formula  symmetry  case  measured  method  remark  result
(112)-oriented CrMgO₄ surface  No. 63  O-terminated, with O, O and CrO beneath  -  r²SCAN  -  surface energy σ 0.60 J/m²
Cs2Rb6KF  P1  -  -  r²SCAN  -  E_hull 61 meV/atom; atomization energy per atom 1.29 eV/atom; crystal density 1.69 g/cm³
Ga₂AgSr₂  No. 12  -  -  r²SCAN  -  Sr 4d partial density of states at the Fermi level per eV per Sr atom 0.40; Ag 4d partial density of states at the Fermi level per eV per Ag atom 0.053; Ga 4s partial density of states at the Fermi level per eV per Ga atom 0.021; Ga 4p partial density of states at the Fermi level per eV per Ga atom 0.61
SmSI  No. 166  -  -  r²SCAN+rVV10  -  average phonon frequency of the Sm atoms 107 cm^-1; average phonon frequency of the S atoms 249 cm^-1; average phonon frequency of the I atoms 74 cm^-1
Co₆TiSi₅  No. 65  pressurized to 6 GPa  -  PET-OMat-S (machine-learned potential)  -  V/N 10.8 Å^3/atom
NbHf₂Se₂Te₄  No. 156  -  -  r²SCAN+D3(BJ)  without LO-TO splitting  top zone-centre optical mode 251 cm^-1
(101)-oriented Co₃Si surface  No. 140  6.0-Å-thick slab  -  SevenNet-0 (machine-learned potential)  doubtful  surface energy σ 1.68 J/m²
PaIn₂Br₄Cl₂  No. 12  -  -  r²SCAN+rVV10  -  magnetization M 0.11 Bohr magnetons per atom
In₂CaGe₂  No. 164  -  -  r²SCAN  -  elastic modulus c11 107 GPa; elastic modulus c12 36.1 GPa; elastic modulus c13 26.1 GPa; elastic modulus c33 77.3 GPa; elastic modulus c44 26.2 GPa; elastic modulus c14 0.3 GPa
ZrCu₂Ge  No. 63  -  -  r²SCAN  -  reflectivity (450 nm) 49 %; reflectivity (550 nm) 53 %; reflectivity (633 nm) 53 %; reflectivity (650 nm) 54 %
RuFrCl₆  No. 166  -  -  r²SCAN+rVV10  -  density-of-states mass of conduction electrons 2.8 m_0; conduction-band effective DOS at room temperature 1.2e+20 per cm³; splitting between the lowest CB and the next like-spin CB 0.12 eV; hole effective mass m_p* 2.4 m_0; density-of-states mass m_d* for holes 3.4 m_0; effective density of states in the valence band at room temperature 1.5e+20 per cm³
V₂TiN  No. 129  -  -  r²SCAN  -  density of electronic states at ε_F 0.62 per eV per atom
MgNi4O8  R-3m  -  -  r²SCAN+U  -  average Bader charge of Mg 1.76 e; average Bader charge of Ni 1.48 e; average Bader charge of O -0.96 e
AlMo₂  No. 164  -  -  HSE03  -  V/N 15.2 Å^3/atom
Ba2HgO2Cl2  C2/m  -  -  r²SCAN  doubtful  m_h* (harmonic average over directions) 2.876 m_0
paramontroseite VO₂  No. 62  spin-restricted  VO2 (Pnma): volume 11.21 Å³/atom (diffraction)  r²SCAN+U  -  V/N 10.4 Å^3/atom
Na5GeP3  P21/c  at 300 K  -  r²SCAN  -  lattice contribution to the thermal conductivity along a within one grain of size 100 nm 0.90 W m⁻¹ K⁻¹; lattice thermal conductivity κ_L of an individual 100 nm crystallite along the b axis 0.73 W m⁻¹ K⁻¹; single-grain lattice thermal conductivity κ_l (c axis, 100 nm grain) 0.81 W m⁻¹ K⁻¹
FeCrSrP₂  No. 119  -  -  r²SCAN  -  volume scaling exponent of the magnetic moment 0.82; incompressibility K 63.3 GPa
C₃H₈Cl₅N₂NaO₂Os  No. 2  -  -  r²SCAN+rVV10  -  magnetization M 0.00 Bohr magnetons per atom
P63/mmc Hf(0001) on P-6m2 MoP(0001)  -  -  -  r²SCAN+rVV10  -  work of interfacial separation 5.94 J/m²; minimum distance across the interface d_min 2.64 angstrom; contact potential difference V_CPD -1.21 eV
BaSe₃  No. 113  -  thermal conductivity 1.07 W/(m K) (polycrystal, 295 K, total thermal conductivity of a semiconductor)  r²SCAN  -  κ_lat along the a axis at room temperature from the phonon Boltzmann equation in r2SCAN 1.06 W m⁻¹ K⁻¹; r2SCAN lattice thermal conductivity κ_L in the b direction at room temperature from the phonon Boltzmann equation 1.06 W m⁻¹ K⁻¹; c-axis κ_lat at room temperature from first-principles Boltzmann transport (r²SCAN) 0.96 W m⁻¹ K⁻¹; phonon mean free path at 50% cumulative lattice thermal conductivity at room temperature (BTE, r2SCAN) 13.6 nm; average lattice thermal conductivity κ_L at room temperature without isotope scattering (Boltzmann transport equation, r2SCAN) 1.03 W m⁻¹ K⁻¹; fractional four-phonon contribution to the inverse lifetime of heat-carrying phonons at room temperature from Boltzmann transport theory at the r2SCAN level 7.7 %
Rb3Ta2AsS11  Cc  -  -  r²SCAN+rVV10 shifted to the HSE06 gap  -  static refractive index n(0) 2.36; electronic contribution to the dielectric constant 5.56; RI at 589 nm 2.53; optical anisotropy Δn in the long-wavelength limit 0.223; birefringence at 589 nm 0.308; Abbe value 8.5
Zn₃Sr₂  No. 64  -  -  r²SCAN  -  unscreened free-carrier plasma energy ħω_p 3.47 eV; minimum unscreened plasma energy over polarizations 2.60 eV; lowest plasmon frequency 9.99 eV; plasmonic quality factor −ε_1/ε_2 at 633 nm 1.0; fraction of incident sunlight absorbed by an opaque specimen 32 %; luminous transmittance of a 10 nm thick film 40 %
Bi₂CaO₄  No. 166  -  -  r²SCAN+rVV10  -  magnitude of the Bi quadrupole coupling constant 948 MHz; position of the highest-frequency peak in the bismuth NQR spectrum 158 MHz